Computed values

When Na3Li3Te2F2 [R-3m] is calculated with HSE06+D3, the average volume per atom is 16.3 A^3/atom.

When NaTl-type LiGa is calculated with PW91, the average volume per atom is 15.4 A^3/atom. Experimentally, LiGa (Fd-3m) has a volume of 14.67 Å³/atom (diffraction).